DFT results

TiGeO4 in Cmmm, orthorhombic by HSE06 hybrid DFT -> calculated least direct gap 2.91 eV, calculated band gap with spin-orbit coupling 2.91 eV
Sr3SiO in Imma by HSE06 hybrid DFT -> calculated least direct gap 0.57 eV, calculated band gap with spin-orbit coupling 0.57 eV; vs experimental value: Sr3SiO (Pnma): optical gap 0.84 eV (from a Tauc plot for a direct gap, at room temperature, by diffuse reflectance, on a pressed powder)
Bi2Ba6SbAs in P21/c, monoclinic by r2SCAN+rVV10 -> calculated least direct gap 0.94 eV, calculated band gap with spin-orbit coupling 0.75 eV
Cu5BO3Se in P1, triclinic by r2SCAN+rVV10 -> calculated least direct gap 0.66 eV
AgHg2BSe4 in I-4 by r2SCAN+rVV10 -> calculated least direct gap 0.10 eV, calculated band gap with spin-orbit coupling 0.00 eV
C14H16O2Pd in C2221, orthorhombic by HSE06 hybrid DFT -> calculated least direct gap 3.01 eV, calculated band gap with spin-orbit coupling 2.99 eV
PaLaBa2O6 in P21/c, monoclinic by HSE06 hybrid DFT -> calculated least direct gap 5.46 eV, calculated band gap with spin-orbit coupling 4.92 eV, calculated least direct gap with spin-orbit coupling 5.07 eV
CO2 (carbon dioxide) in P212121, orthorhombic by HSE06 hybrid DFT -> calculated least direct gap 6.53 eV
Zn3P2S8 in P-4n2, tetragonal by HSE06 hybrid DFT -> calculated least direct gap 3.46 eV, calculated band gap with spin-orbit coupling 3.46 eV; vs experimental value: band gap 3.12 eV (optical)
γ-cuprous iodide in F-43m, cubic by HSE06+D3 -> calculated least direct gap 2.74 eV, calculated band gap with spin-orbit coupling 2.51 eV, density 5.96 g/cm³, energy above competing phases -55 meV/atom; vs experimental value: band gap 3.12 eV (γ, zincblende, direct), band gap 3.1 eV (zincblende), density 5.62 g/cm³ (cubic)
MnSrLi2Br6 in R3, rhombohedral by HSE06 hybrid DFT -> calculated least direct gap 5.17 eV
InCd2CuS4 in I-42m, tetragonal by HSE06 hybrid DFT -> calculated least direct gap 1.51 eV, density 4.70 g/cm³, energy above competing phases 10 meV/atom
Sr2Mg2Sb3 in C2/m by HSE06 hybrid DFT -> calculated least direct gap 0.88 eV, calculated band gap with spin-orbit coupling 0.75 eV, calculated least direct gap with spin-orbit coupling 0.83 eV
C12H18N8O2 in P-1, triclinic by HSE06 hybrid DFT -> calculated least direct gap 5.11 eV, calculated band gap with spin-orbit coupling 5.06 eV
BaLa3Y2ScHfO12 in P1 by HSE06 hybrid DFT -> calculated least direct gap 5.99 eV, calculated band gap with spin-orbit coupling 5.93 eV
Au3PoO6 in C2/m, monoclinic by HSE06 hybrid DFT -> calculated least direct gap 1.12 eV
Ge2ON2 in Cmc21, orthorhombic by HSE06 hybrid DFT -> calculated least direct gap 4.56 eV, calculated band gap with spin-orbit coupling 4.43 eV
Gd2PuO6 in P-3m1 by HSE06 hybrid DFT -> calculated least direct gap 1.87 eV
CaNaCs2Br5 in Cmc21, orthorhombic by HSE06 hybrid DFT -> calculated least direct gap 5.36 eV, calculated band gap with spin-orbit coupling 5.20 eV, calculated least direct gap with spin-orbit coupling 5.20 eV
Al2(C8H22N2)(PO4)2F2 in P-1, triclinic by HSE06 hybrid DFT -> calculated least direct gap 7.64 eV
ZnH2Se2O8 in P21/c, monoclinic by HSE06 hybrid DFT -> calculated least direct gap 5.22 eV
C18H14N4O6Zn in P-1, triclinic by HSE06 hybrid DFT -> calculated least direct gap 2.16 eV, calculated band gap with spin-orbit coupling 2.14 eV
BiMg2O2(AsO4) in Cmcm by HSE06 hybrid DFT -> calculated least direct gap 4.86 eV, density 5.41 g/cm³, energy above competing phases 7 meV/atom
Sr3CuO2(O2)2 in P21/c by r2SCAN+U+rVV10 -> calculated least direct gap 1.69 eV